Computed values

Task: estimate the DFT-PBEsol result for the (100) ZrCuSi2 surface (P4/nmm, tetragonal) (3.7 Å film).
Answer: DOS near E_F (about ±0.2 eV) 0.682 states/eV per atom

Q: What does BLYP give for AlB2-type YB2 (P6/mmm)?
A: The theoretical bandgap energy is 0.00 eV.
Measurements on it find a band gap of 0 eV (metallic, no gap).

Q: What does DFT-PBE give for Ta2VCN2 (P3m1) (on the lattice of Ta2NbCN2)?
A: The theoretical bandgap energy is 0.00 eV.

Q: What does DFT-r2SCAN give for Ca4HF8 (R-3m, rhombohedral)?
A: The density is 3.18 g/cm³, the formation energy with respect to competing phases is 29 meV per atom and the crystal binding energy relative to isolated atoms is 5.25 eV/atom.

Q: What does PBEsol with the coupling to phonons give for Pt2CuGa (P4/mmm, tetragonal)?
A: The Sommerfeld coefficient is 2.50 mJ/(mol K²).

Task: estimate the PW91 result for B1 LiCl (remark: doubtful).
Answer: hole effective mass (harmonic mean over directions) 1.141 mₑ

Q: What does GFN1-xTB (tight binding) give for zinc-blende AlAs (+1.5% uniaxial strain along [001])?
A: The lowest Γ-point phonon frequency excluding acoustic modes (imaginary reported as negative) is 334.5 cm⁻¹.

Task: estimate the DFT-r2SCAN result for Gd2Th5O13 (P1, triclinic).
Answer: maximum on-site magnetic moment 6.88 μB

Task: estimate the DFT-PBE result for IrIn2 (Fm-3m, cubic).
Answer: density 10.61 g/cm³, formation energy with respect to competing phases -11 meV per atom, crystal binding energy relative to isolated atoms 4.14 eV/atom and total DOS at the Fermi energy 0.53 per eV per atom

Q: What does DFT (LDA) give for Cu3Au-type HfIr3?
A: The mean atomic volume is 14.9 Å3/atom.
Measurements on it find a volume of 15.13 Å³/atom (diffraction).

Task: estimate the r2SCAN+rVV10 result for (H3O)Ge2HBr2 (R3m, rhombohedral).
Answer: electron density-of-states effective mass 0.23 mₑ, minimum directional electron effective mass 0.05 mₑ, effective electron mass m_n* in the direction of largest mass 20.88 mₑ, CB to CB+1 separation ΔE at the CBM k-point 2.50 eV, DOS effective mass m_d* for holes 1.87 mₑ and smallest principal effective mass of holes 0.38 mₑ

Task: estimate the DFT-r2SCAN result for CoAl2 (I4/mmm, tetragonal).
Answer: density 4.88 g/cm³, crystal binding energy relative to isolated atoms 4.36 eV/atom and total DOS at the Fermi energy 0.201 per eV per atom